Task: estimate the DFT (r2SCAN) result for AgTa3S6 [P6_3/mcm] (remark: metallic, and in good metals electrons carry most of the heat).
Answer: Pugh's ductility index (B/G) 2.21, v_l 3.85 km s⁻¹, S-wave velocity V_S 2.04 km s⁻¹, Debye velocity 2.29 km s⁻¹, Debye temp. 251 K and minimum lattice thermal conductivity 0.60 W/(m K)

Q: What does DFT (r2SCAN) give for Ba2NbMoN5 [Cmc21]?
A: The Pugh's ductility index (B/G) is 2.52, the v_l is 4.83 km s⁻¹, the S-wave velocity V_S is 2.46 km s⁻¹, the Debye velocity is 2.75 km s⁻¹, the Debye temp. is 321 K and the minimum lattice thermal conductivity is 0.83 W/(m K).

Q: What does DFT (r2SCAN) give for Cr2Pd9Cu [P4/mmm] (remark: metallic, and in good metals electrons carry most of the heat)?
A: The Pugh's ductility index (B/G) is 3.04, the v_l is 4.80 km s⁻¹, the S-wave velocity V_S is 2.29 km s⁻¹, the Debye velocity is 2.58 km s⁻¹, the Debye temp. is 315 K and the minimum lattice thermal conductivity is 0.88 W/(m K).

Task: estimate the DFT (r2SCAN) result for LiScP2O7 [P2_1].
Answer: Pugh's ductility index (B/G) 1.37, v_l 6.51 km s⁻¹, S-wave velocity V_S 3.96 km s⁻¹, Debye velocity 4.37 km s⁻¹, Debye temp. 560 K and minimum lattice thermal conductivity 1.5 W/(m K)

Task: estimate the DFT (r2SCAN) result for Y2PdAuGa4 [Amm2] (remark: metallic, and in good metals electrons carry most of the heat).
Answer: Pugh's ductility index (B/G) 1.73, v_l 4.68 km s⁻¹, S-wave velocity V_S 2.67 km s⁻¹, Debye velocity 2.97 km s⁻¹, Debye temp. 334 K and minimum lattice thermal conductivity 0.79 W/(m K)

Q: What does DFT (r2SCAN) give for YAuPb [F-43m] (remark: metallic, and in good metals electrons carry most of the heat)?
A: The Pugh's ductility index (B/G) is 2.05, the v_l is 3.56 km s⁻¹, the S-wave velocity V_S is 1.93 km s⁻¹, the Debye velocity is 2.16 km s⁻¹, the Debye temp. is 216 K and the minimum lattice thermal conductivity is 0.47 W/(m K).

Task: estimate the r2SCAN+rVV10 result for In2Bi [P6_3/mmc] (remark: metallic, and in good metals electrons carry most of the heat).
Answer: Pugh's ductility index (B/G) 4.11, v_l 2.63 km s⁻¹, S-wave velocity V_S 1.13 km s⁻¹, Debye velocity 1.27 km s⁻¹, Debye temp. 124 K and minimum lattice thermal conductivity 0.29 W/(m K)
Measurements on it find a Debye temperature of 92 K (single crystal, calorimetric, normal-state specific heat in 0.5 T).

Q: What does r2SCAN+rVV10 give for Ag2TeSe2S [Cc]?
A: The Pugh's ductility index (B/G) is 1.84, the v_l is 2.34 km s⁻¹, the S-wave velocity V_S is 1.31 km s⁻¹, the Debye velocity is 1.46 km s⁻¹, the Debye temp. is 151 K and the minimum lattice thermal conductivity is 0.33 W/(m K).

Task: estimate the DFT (r2SCAN) result for Hf4Fe2Sn5 [P2/m] (remark: metallic, and in good metals electrons carry most of the heat).
Answer: Pugh's ductility index (B/G) 2.19, v_l 3.91 km s⁻¹, S-wave velocity V_S 2.08 km s⁻¹, Debye velocity 2.33 km s⁻¹, Debye temp. 254 K and minimum lattice thermal conductivity 0.60 W/(m K)

Q: What does DFT (r2SCAN) give for antiperovskite Fe3SnN [Pm-3m] (remark: metallic, and in good metals electrons carry most of the heat)?
A: The Pugh's ductility index (B/G) is 1.80, the v_l is 5.50 km s⁻¹, the S-wave velocity V_S is 3.11 km s⁻¹, the Debye velocity is 3.46 km s⁻¹, the Debye temp. is 450 K and the minimum lattice thermal conductivity is 1.2 W/(m K).

Q: What does DFT (r2SCAN) give for Tl2C2O4 [P2_1/c]?
A: The Pugh's ductility index (B/G) is 2.48, the v_l is 2.09 km s⁻¹, the S-wave velocity V_S is 1.07 km s⁻¹, the Debye velocity is 1.20 km s⁻¹, the Debye temp. is 141 K and the minimum lattice thermal conductivity is 0.37 W/(m K).

Q: What does r2SCAN+rVV10 give for KMnSb [P4/nmm]?
A: The Pugh's ductility index (B/G) is 1.65, the v_l is 3.52 km s⁻¹, the S-wave velocity V_S is 2.04 km s⁻¹, the Debye velocity is 2.26 km s⁻¹, the Debye temp. is 219 K and the minimum lattice thermal conductivity is 0.45 W/(m K).

Q: What does DFT (r2SCAN) give for Pd9GaSn2 [P4/mmm] (remark: metallic, and in good metals electrons carry most of the heat)?
A: The Pugh's ductility index (B/G) is 3.51, the v_l is 4.56 km s⁻¹, the S-wave velocity V_S is 2.07 km s⁻¹, the Debye velocity is 2.34 km s⁻¹, the Debye temp. is 279 K and the minimum lattice thermal conductivity is 0.78 W/(m K).

Q: What does DFT (r2SCAN) give for CaCu5-type YNi5 (remark: metallic, and in good metals electrons carry most of the heat)?
A: The Pugh's ductility index (B/G) is 2.09, the v_l is 5.80 km s⁻¹, the S-wave velocity V_S is 3.13 km s⁻¹, the Debye velocity is 3.50 km s⁻¹, the Debye temp. is 440 K and the minimum lattice thermal conductivity is 1.2 W/(m K).
As measured, it has a Debye temperature of 449.8 K (Haucke compound, polycrystal, calorimetric, low-temperature calorimetry).

Q: What does DFT (r2SCAN) give for Sc8CuIn3 [P6_3mc] (remark: metallic, and in good metals electrons carry most of the heat)?
A: The Pugh's ductility index (B/G) is 1.71, the v_l is 5.18 km s⁻¹, the S-wave velocity V_S is 2.97 km s⁻¹, the Debye velocity is 3.30 km s⁻¹, the Debye temp. is 350 K and the minimum lattice thermal conductivity is 0.78 W/(m K).

Q: What does DFT (r2SCAN) give for Li2ZrTeO6 [R3]?
A: The Pugh's ductility index (B/G) is 1.38, the v_l is 7.20 km s⁻¹, the S-wave velocity V_S is 4.37 km s⁻¹, the Debye velocity is 4.83 km s⁻¹, the Debye temp. is 652 K and the minimum lattice thermal conductivity is 1.8 W/(m K).

Task: estimate the DFT (r2SCAN) result for Ca3Pt2Au [Cmmm] (remark: metallic, and in good metals electrons carry most of the heat).
Answer: Pugh's ductility index (B/G) 2.24, v_l 3.51 km s⁻¹, S-wave velocity V_S 1.86 km s⁻¹, Debye velocity 2.07 km s⁻¹, Debye temp. 221 K and minimum lattice thermal conductivity 0.52 W/(m K)

Task: estimate the DFT (r2SCAN) result for BaLaIn2Sn2 [P-3m1] (remark: metallic, and in good metals electrons carry most of the heat).
Answer: Pugh's ductility index (B/G) 1.51, v_l 3.56 km s⁻¹, S-wave velocity V_S 2.11 km s⁻¹, Debye velocity 2.34 km s⁻¹, Debye temp. 217 K and minimum lattice thermal conductivity 0.42 W/(m K)

Task: estimate the DFT (r2SCAN) result for Ag3GeP7 [P2_1/m].
Answer: Pugh's ductility index (B/G) 2.04, v_l 5.10 km s⁻¹, S-wave velocity V_S 2.78 km s⁻¹, Debye velocity 3.10 km s⁻¹, Debye temp. 344 K and minimum lattice thermal conductivity 0.83 W/(m K)

Q: What does DFT (r2SCAN) give for Tb2Cu2In [P4/mbm] (remark: metallic, and in good metals electrons carry most of the heat)?
A: The Pugh's ductility index (B/G) is 2.45, the v_l is 3.69 km s⁻¹, the S-wave velocity V_S is 1.90 km s⁻¹, the Debye velocity is 2.13 km s⁻¹, the Debye temp. is 229 K and the minimum lattice thermal conductivity is 0.55 W/(m K).

Task: estimate the DFT (r2SCAN) result for Zr5Ge3Si [P6_3/mcm] (remark: metallic, and in good metals electrons carry most of the heat).
Answer: Pugh's ductility index (B/G) 1.48, v_l 6.01 km s⁻¹, S-wave velocity V_S 3.59 km s⁻¹, Debye velocity 3.97 km s⁻¹, Debye temp. 444 K and minimum lattice thermal conductivity 1.0 W/(m K)

Task: estimate the DFT (r2SCAN) result for Sc4PdAu3 [Pmmm] (remark: metallic, and in good metals electrons carry most of the heat).
Answer: Pugh's ductility index (B/G) 2.99, v_l 4.21 km s⁻¹, S-wave velocity V_S 2.03 km s⁻¹, Debye velocity 2.28 km s⁻¹, Debye temp. 254 K and minimum lattice thermal conductivity 0.65 W/(m K)

Q: What does DFT (r2SCAN) give for MgRuTaO6 [P4_2nm]?
A: The Pugh's ductility index (B/G) is 2.08, the v_l is 6.92 km s⁻¹, the S-wave velocity V_S is 3.75 km s⁻¹, the Debye velocity is 4.18 km s⁻¹, the Debye temp. is 559 K and the minimum lattice thermal conductivity is 1.6 W/(m K).

Task: estimate the DFT (r2SCAN) result for Hf6PtSb2 [P-62m] (remark: metallic, and in good metals electrons carry most of the heat).
Answer: Pugh's ductility index (B/G) 1.90, v_l 4.21 km s⁻¹, S-wave velocity V_S 2.34 km s⁻¹, Debye velocity 2.61 km s⁻¹, Debye temp. 281 K and minimum lattice thermal conductivity 0.65 W/(m K)